Calculated properties

M-YNbO4, point defect Zr_Y
functional: r²SCAN with HSE06 band edges
remark: further charges may be stable
zero phonon line (hole capture at charge 0): 4.24 eV
relaxation energy (hole capture at charge 0): 0.90 eV
mean phonon energy (hole capture at charge 0): 78 meV
lower bound on the Huang Rhys factor (hole capture at charge 0): 11.5
classical barrier to nonradiative capture (hole capture at charge 0): 3.12 eV
emission peak if radiative (hole capture at charge 0): 3.35 eV

TlGeSe3 [#41]
functional: DFT (r2SCAN)
density: 5.45 g/cm³
energy above competing phases: 37 meV/atom
cohesive energy: 3.05 eV/atom

iodargyrite (AgI)
functional: r²SCAN0
isotropic shear modulus: 5.09 GPa
isotropic Young's modulus: 14.4 GPa
isotropic Poisson's ratio: 0.414
elastic constant C11: 34.5 GPa
elastic constant C12: 25.1 GPa
elastic constant C13: 22.9 GPa
expt.: shear modulus = 4.4 GPa (β), Young's modulus = 12 GPa (β), Poisson's ratio = 0.413 (wurtzite, 298 K, Hill average of measured single-crystal constants, ultrasonic pulse), C11 = 29.3 GPa (β, single crystal, 298 K, constant electric field), C12 = 21.3 GPa (295 K), C13 = 19.6 GPa (wurtzite, 298 K)

BaF2 (111) on top of BaAl2O4 (0001)
functional: r²SCAN+rVV10 with HSE06 band edges
valence offset (film less substrate): -1.99 eV
conduction offset (film less substrate): 1.21 eV